r²SCAN predicts that Na₂Sr₂TeO₆ in C2/m, #12 has a NN Te–O separation of 1.95 Å, a NN Na–O separation of 2.31 Å and a NN Sr–O separation of 2.50 Å. GGA-PBEsol predicts that a (100)-oriented film of CaBi₂F₈ (roughly 8 angstroms thick, using the ordered phase's crystallographic axes, outermost fluorine atoms replaced by chlorine) has a mean distance to the closest neighbouring atom of 2.307 Å, a z_max − z_min of the atomic positions of 9.402 Å and a distance from a substituent to the closest unsubstituted atom of the slab of 2.493 Å. r²SCAN gives CdRuO₄ in P2/c, #13 a mean atoms-in-molecules (AIM) basin volume for Cd of 13.9 Å^3, a mean atoms-in-molecules (AIM) basin volume for Ru of 9.6 Å^3 and a mean atoms-in-molecules (AIM) basin volume for O of 12.6 Å^3. r2SCAN with spin–orbit coupling gives Li2Sr2ZrS5 in C2/m a valence-band spin splitting of 0.00 meV, a linear spin-splitting coefficient for holes of 0.00 eV Å, a spin splitting ΔCB of 0.00 meV and a CB spin-splitting coefficient α of 0.00 eV Å. r2SCAN+U predicts that kröhnkite-type Na₂Fe(SO₄)₂·2H₂O has an elastic constant C11 of 78.7 GPa, an elastic constant C12 of 26.5 GPa, an elastic constant C13 of 39.2 GPa, an elastic constant C22 of 70.3 GPa, an elastic constant C23 of 27.6 GPa and an elastic constant C33 of 87.7 GPa. r²SCAN gives RuAl₂ in Cmcm, #63 a calculated electronic band gap of 0.00 eV. Measurements on RuAl2 (Fddd) find a band gap of 0.3 eV (polycrystal, 95% dense, Arrhenius fit of resistivity above 500 K). r²SCAN gives Li₅OsO₆ in C2/m, #12 a TN of 52 K, a magnetic transition temperature (MFA) of 83 K, a Weiss temperature of 69 K, an energy width of the spin-wave spectrum of 74 meV, a spin-wave velocity vsw (maximum) of 7.1 km/s and a min. magnon speed of 1.0 km/s. Measurements on it find a Néel temperature of 40 K and a Curie-Weiss temperature of -34 K. r²SCAN predicts that LaGeF in Cmcm, #63 has a partial DOS of La 5d states at EF per eV and La atom of 0.37, a partial DOS of La 4f states at EF per eV and La atom of 0.072, a partial DOS of Ge 4s states at EF per eV and Ge atom of 0.003, a partial DOS of Ge 4p states at EF per eV and Ge atom of 0.097 and a partial DOS of F 2p states at EF per eV and F atom of 0.014. r2SCAN+D3(BJ)-ATM predicts that the (100) surface of BaIn2Te4 in I422 (4.2 Å film) has a valence band maximum below the vacuum level of 5.64 eV. r²SCAN predicts that InGa₇Sn₂ in Cmmm, #65 has a partial DOS of In 5s states at EF per eV and In atom of 0.10, a partial DOS of In 5p states at EF per eV and In atom of 0.23, a partial DOS of Ga 4s states at EF per eV and Ga atom of 0.079, a partial DOS of Ga 4p states at EF per eV and Ga atom of 0.24, a partial DOS of Sn 5s states at EF per eV and Sn atom of 0.073 and a partial DOS of Sn 5p states at EF per eV and Sn atom of 0.37. r²SCAN gives V₃Ge₂Sn in P3m1, #156 (remark: doubtful) a magnetic moment of 0.30 μB/atom. r2SCAN with HSE06's shift gives a-In-Sn-O (cation ratio In:Sn = 53:47) (remark: a learned potential made the glass) an optical constant n at 633 nm of 2.110. r²SCAN predicts that Rb3Sr2PaO6 in C2/m has an energy spacing of the two uppermost valence bands of 0.00 eV. r²SCAN gives Hf₄C₂AsP in P6̄m2, #187 a volume of 15.5 Å^3/atom. r2SCAN shifted to the HSE06 gap predicts that Na₃PdCr₂S₆ in C2/m, #12 has a refractive index in the long-wavelength limit of 2.92, a high-frequency relative permittivity of 8.51, a real refractive index (589 nm) of 3.86, a long-wavelength Δn of 0.514, a double refraction for 589 nm light of 1.647 and a photon energy at which the direct absorption coefficient reaches 1 μm⁻¹ of 1.11 eV. r2SCAN+D4 gives GeSb₄Se₄ in P3̄m1, #164 a formation energy of -0.17 eV atom⁻¹.